When cubic TaMn4Os (space group F-43m) is calculated with PBEsol+DMFT, the Sommerfeld coefficient γ is 14.286 mJ/(mol K²).
We ran PBEsol+DMFT on the (110) facet of tetragonal IrCo2Al (space group P4/mmm) (3.7-Å-thick slab) and found that its Sommerfeld coefficient γ is 37.504 mJ/(mol K²).
When tetragonal Zr2NbC2N (space group I4/mmm) is calculated with PBEsol+DMFT, the Sommerfeld coefficient γ is 4.686 mJ/(mol K²).
We ran PBEsol+DMFT on the (010) facet of orthorhombic TiCoP (space group Pnma) (3.5-Å-thick slab) and found that its Sommerfeld coefficient γ is 9.465 mJ/(mol K²).
When monoclinic NiPtTe10 (space group C2/m) is calculated with PBEsol+DMFT, the Sommerfeld coefficient γ is 14.17 mJ/(mol K²).
We ran PBEsol+DMFT on rhombohedral Co3IrGeSi3 (space group R3) and found that its Sommerfeld coefficient γ is 3.888 mJ/(mol K²).
When tetragonal CoCu5 (space group P4/mmm) is calculated with PBEsol+DMFT, the Sommerfeld coefficient γ is 31.380 mJ/(mol K²).
In the lab, MoP (P-6m2) shows a Sommerfeld coefficient of 2.38 mJ/(mol K²) (from the heat capacity, on a single crystal). When WC-type MoP (-3% biaxial strain parallel to (11-20)) is calculated with PBEsol+DMFT, the Sommerfeld coefficient γ is 2.150 mJ/(mol K²).
We ran PBEsol+DMFT on orthorhombic TaNiCo2Cu2 (space group Imm2) and found that its Sommerfeld coefficient γ is 27.228 mJ/(mol K²).
When cubic Nb6WSi (space group Pm-3) is calculated with PBEsol+DMFT, the Sommerfeld coefficient γ is 11.040 mJ/(mol K²).
When orthorhombic Pt2PdAl (space group Fmmm) is calculated with PBEsol+DMFT, the Sommerfeld coefficient γ is 5.108 mJ/(mol K²).
We ran PBEsol+DMFT on tetragonal ordered Mg0.5Cd0.5Zn2Rh4Ge (space group I4/mmm) and found that its Sommerfeld coefficient γ is 7.672 mJ/(mol K²).
We ran PBEsol+DMFT on rhombohedral La4RhAg2In (space group R-3m) and found that its Sommerfeld coefficient γ is 10.888 mJ/(mol K²).
We ran PBEsol+DMFT on Ti3FeRh2 (space group P4/mmm) and found that its Sommerfeld coefficient γ is 17.532 mJ/(mol K²).
When monoclinic VTaC (space group P2_1/m) is calculated with PBEsol+DMFT, the Sommerfeld coefficient γ is 2.604 mJ/(mol K²).
When tetragonal BaLaCuO4 (space group I4mm) is calculated with PBEsol+DMFT, the Sommerfeld coefficient γ is 5.894 mJ/(mol K²).
When tetragonal Ta2W2Nb (space group I4mm) is calculated with PBEsol+DMFT, the Sommerfeld coefficient γ is 10.625 mJ/(mol K²).
We ran PBEsol+DMFT on cubic Zr6CuSn (space group Pm-3) and found that its Sommerfeld coefficient γ is 6.192 mJ/(mol K²).
We ran PBEsol+DMFT on orthorhombic V3CP (space group Cmcm) (-0.5% biaxial strain parallel to (001)) and found that its Sommerfeld coefficient γ is 11.140 mJ/(mol K²).
When monoclinic MoNbAs3 (space group C2/m) is calculated with PBEsol+DMFT, the Sommerfeld coefficient γ is 5.590 mJ/(mol K²).
When eta-Ti3N2 (space group R-3m) is calculated with PBEsol+DMFT, the Sommerfeld coefficient γ is 9.150 mJ/(mol K²).
When cubic Ni7Cu (space group Fm-3m) is calculated with PBEsol+DMFT, the Sommerfeld coefficient γ is 139.44 mJ/(mol K²).
When Sn2TiTe5Se (space group Cm) is calculated with PBEsol+DMFT, the Sommerfeld coefficient γ is 16.569 mJ/(mol K²).
We ran PBEsol+DMFT on orthorhombic CoPt2Cu3 (space group Pmmm) and found that its Sommerfeld coefficient γ is 45.540 mJ/(mol K²).